r²SCAN gives Al4InAs2Sb3 in Cm (+2% uniaxial strain along [010]) a computed band-gap energy of 1.20 eV.
PBEsol gives L12 AlTi3 a ΔH_f of -0.26 eV/atom. Measurements on AlTi3 (P63/mmc) find a formation enthalpy of -100 kJ/mol.